First-principles data

At the DFT-PBEsol level, rock salt scandium arsenide (No. 225) ((001) biaxial strain, ε = -1.2%) shows a lowest optical phonon at the zone centre (negative if imaginary) of 242.9 cm⁻¹, a resistivity from phonons at 300 K (in the basal plane) of 12.76 μΩ cm, a resistivity from phonons at 300 K (along c) of 14.08 μΩ cm, an electron-phonon coupling constant λ of 0.118 and an electrons' mean free path at 300 K of 28.66 nm. In experiments on unstrained ScAs (Fm-3m), the resistivity is 219 μΩ cm (powder, 300 K, four-lead). At the DFT-PBEsol level, rhombohedral SnGeSSe (No. 160) shows a lowest optical phonon at the zone centre (negative if imaginary) of 62.18 cm⁻¹. According to DFT-PBEsol, MgZnSe2 (P3m1) (-1% biaxial strain in the (0001) plane) has a lowest optical phonon at the zone centre (negative if imaginary) of 50.17 cm⁻¹, a mean lattice thermal conductivity at 300 K of 10.92 W/(m K), a lattice thermal conductivity across the c axis at 300 K of 11.34 W/(m K), a lattice thermal conductivity along the c axis at 300 K of 10.08 W/(m K) and a mean lattice thermal conductivity at 300 K with a single isotope of each element of 11.49 W/(m K). According to PET-OMat-S (machine-learned potential), tetragonal LuVHg (No. 107) (remark: not the ground state) has a lowest optical phonon at the zone centre (negative if imaginary) of 88.30 cm⁻¹.